{"formula": "rhombohedral CsCeS2", "sg": "R-3m", "xc": "r2SCAN+rVV10", "pressure derivative of the band gap [meV/GPa]": -107, "computed change in band gap per unit volumetric strain [eV]": 4.48, "computed derivative of the smallest direct gap with respect to ln V [eV]": 4.43, "d ln μ/d ln V of the magnetic moment μ": 0.09, "bulk modulus [GPa]": 41.9}
{"formula": "rock-salt CdS", "sg": "Fm-3m", "experiment": "CdS (F-43m): volume 24.81 Å³/atom (diffraction)", "xc": "PET-OMAD-S (machine-learned potential)", "volume [Å³ per atom]": 19.7}
{"formula": "Sr2CaAg2", "sg": "P4/mbm", "case": "(100) surface, ending in Ag over Sr", "xc": "DFT-r2SCAN", "work function [eV]": 2.74}
{"formula": "tetragonal SrGa2Al2", "sg": "I4/mmm", "xc": "DFT-r2SCAN", "ε_1 at 633 nm": -0.63, "imaginary part of the dielectric constant at a wavelength of 633 nm": 24}
{"formula": "orthorhombic BaZr2S4", "sg": "Cmcm", "xc": "DFT-r2SCAN", "ε_1 at 633 nm": 7.7, "imaginary part of the dielectric constant at a wavelength of 633 nm": 6.9}
{"formula": "trigonal CaAlSiH", "sg": "P3m1", "xc": "r2SCAN+SOC", "remark": "The undoped crystal's own electrons and holes change the coefficient by 10 μV/K or more up to 10¹⁸ per cm³ at 600 K and up to 10¹⁹ at 900 K, and the second set's often at heavier doping and lower temperature too. Those values, of which some even have their sign reversed, hang on the gap, and on giving electrons and holes the same relaxation time. r2SCAN usually makes a gap too narrow. HSE06 gives these bands a gap of 0.89 eV", "ratio of a-axis electrical conductivity to relaxation time at 600 K without doping [×10¹⁸ per Ω m s]": 0.019, "ratio of a-axis electrical conductivity to relaxation time at 900 K without doping [×10¹⁸ per Ω m s]": 0.27, "σ_c/τ (undoped, 600 K) [×10¹⁸ per Ω m s]": 0.0074, "σ_c/τ (undoped, 900 K) [×10¹⁸ per Ω m s]": 0.10}
{"formula": "Y2Fe2O7", "sg": "Fd-3m", "xc": "DFT-r2SCAN", "nearest-neighbour Fe–O distance [Å]": 1.93, "nearest-neighbour Y–O distance [Å]": 2.16}
{"formula": "orthorhombic WIr2Pt", "sg": "Ama2", "xc": "DFT-r2SCAN", "W 5d electron count per atom (filled states)": 4.8, "E_F-referenced center of mass of the occupied W 5d partial DOS [eV]": -4.11, "Ir 5d electron count per atom (filled states)": 7.9, "E_F-referenced center of mass of the occupied Ir 5d partial DOS [eV]": -4.09, "Pt 5d electron count per atom (filled states)": 8.8, "E_F-referenced center of mass of the occupied Pt 5d partial DOS [eV]": -4.77}
{"formula": "orthorhombic La2ScSn2", "sg": "Immm", "xc": "DFT-r2SCAN", "DOS at E_F with SOC [per eV per atom]": 0.47}
{"formula": "Sr2Zn3Ga5", "sg": "P-4m2", "xc": "DFT-r2SCAN", "reflection dip wavelength λ_dip [nm]": 440, "dip reflectance [%]": 56}
{"formula": "ScW2Ge", "sg": "P42/n", "xc": "DFT-r2SCAN", "computed E_g [eV]": 0.00}
{"formula": "hexagonal Pt2PTe2", "sg": "P63/mmc", "xc": "DFT-HSE06", "computed E_g [eV]": 0.00}
{"formula": "trigonal HgAlSBr", "sg": "P3m1", "case": "with the lattice vectors of HgAlSCl", "xc": "PET-MAD-S 1.6+D3(BJ) (machine-learned potential)", "lowest optical-branch frequency at the BZ center (negative for an imaginary mode) [cm^-1]": 22.91}
{"formula": "monoclinic Sr2Bi2O2S3", "sg": "C2/m", "case": "V_Sr", "xc": "r2SCAN with HSE06 band edges", "zero-phonon energy for electron capture at a centre of charge +4 [eV]": 1.14, "lattice relaxation energy for electron capture by the +4 charge state [eV]": 0.51, "average vibrational quantum for electron capture by a centre of charge +4 [meV]": 25, "Huang–Rhys factor S (lower bound, electron capture, q = +4)": 20.2, "configuration-coordinate crossing-point barrier for electron capture by the +4 charge state [eV]": 0.20, "free-to-bound emission peak (radiative electron capture, initial q = +4) [eV]": 0.63}
{"formula": "fcc Al(111) grown on tetragonal TlInTe2(100)", "xc": "r2SCAN+rVV10", "shortest film–substrate distance [Å]": 2.81, "dipole potential step across the interface [eV]": -0.445}
{"formula": "cubic La2AgZn6", "sg": "Fm-3m", "xc": "DFT-r2SCAN", "volumetric mass density [g/cm^3]": 7.00}